Calculated properties

NaNCO (space group R3m), +1.2% biaxial strain in the (0001) plane; PBEsol; mean atomic volume: 14.5 A^3/atom; vs expt.: unstrained NaNCO (R3m): volume = 13.93 Å³/atom (diffraction)
Cs2P3 (space group Fmmm), gap: HSE06, wavelength: 589, thickness: 500; r2SCAN; calculated Kane energy EP of the lowest direct interband transition: 0.02 eV